{"formula": "α-Sb₂Te₃", "xc": "r²SCAN+rVV10", "volume [Å³/atom]": 33, "experiment": "volume 31.24 Å³/atom (diffraction)"}